Calculated properties

Task: estimate the HSE result for orthorhombic MgBe2Br6 (space group No. 25).
Answer: calculated E_g 5.2 eV

Task: estimate the r2SCAN0 result for orthorhombic SnSi3 (space group No. 42) (-0.5% biaxial strain in the (001) plane).
Answer: calculated E_g 1.3 eV

Task: estimate the GLLB-SC result for tetragonal PtS.
Answer: calculated E_g 1.3 eV
Experimentally, it has a band gap of 0.64 eV (tetragonal, B17, polycrystal, thermal gap, p-type).

Q: What does r²SCAN give for orthorhombic MgGe2 (space group No. 63)?
A: The calculated E_g is 0.0 eV.

Task: estimate the r2SCAN+rVV10 result for monoclinic Ca4BiBr5 (space group No. 10).
Answer: calculated E_g 1.4 eV

Task: estimate the HSE result for CuNbCl6 (space group P3).
Answer: calculated E_g 1.8 eV

Q: What does r²SCAN give for rhombohedral Ba2Mg3Cd (space group No. 166)?
A: The calculated E_g is 0.0 eV.

Q: What does r²SCAN give for tetragonal Ta4AlP (space group No. 124)?
A: The calculated E_g is 0.0 eV.

Task: estimate the HSE result for orthorhombic ZnSnN2 (space group No. 33).
Answer: calculated E_g 1.3 eV

Q: What does r²SCAN give for 1T-LiTiSe2?
A: The calculated E_g is 0.0 eV.

Q: What does DFT-LDA give for half-Heusler TiNiSn?
A: The calculated E_g is 0.5 eV.

Task: estimate the HSEsol result for tetragonal Cs2Cu2TiSe4 (space group No. 132).
Answer: calculated E_g 2.2 eV

Q: What does HSE give for rhombohedral InP3 (space group No. 166)?
A: The calculated E_g is 0.0 eV.

Q: What does HSE give for trigonal TlAgP2S6 (space group No. 163)?
A: The calculated E_g is 1.1 eV.

Q: What does GGA-PBE give for zinc-blende AlAs (space group F-43m)?
A: The calculated E_g is 1.5 eV.
When it is measured, the band gap is 2.16 eV.

Q: What does DD-r2SCANH with spin-orbit coupling give for ilmenite-type NaNbO3?
A: The calculated E_g is 7.0 eV.
In experiments on NaNbO3 (Pbcm), the band gap is 3.4 eV (approximate typical value).

Task: estimate the HSE result for ScGaAl2N4 (space group P-42m) (+1.2% biaxial strain in the (001) plane).
Answer: calculated E_g 4.3 eV

Q: What does HSE give for triclinic KSrNbO4 (space group No. 2)?
A: The calculated E_g is 5.9 eV.

Q: What does GGA-PBE give for orthorhombic SrHgTi2O6 (space group No. 71)?
A: The calculated E_g is 1.8 eV.

Q: What does r²SCAN give for Sr3HfZr2O9 (space group Cmmm)?
A: The calculated E_g is 4.0 eV.

Q: What does r2SCAN+rVV10 give for monoclinic C2H2I2 (space group No. 14)?
A: The calculated E_g is 3.4 eV.

Task: estimate the r2SCAN+rVV10 result for orthorhombic Cs2Co2O5 (space group No. 64).
Answer: calculated E_g 1.2 eV

Q: What does HSE give for trigonal Mn2Ga2S5 (space group No. 164)?
A: The calculated E_g is 1.5 eV.
Measurements on it find a band gap of 1.58 eV (powder, diffuse reflectance).

Q: What does HSEsol give for delafossite CuRhO2 (space group R-3m)?
A: The calculated E_g is 2.3 eV.
In experiments on it, the band gap is 1.9 eV (3-layer polytype, powder, absorption edge in diffuse reflectance).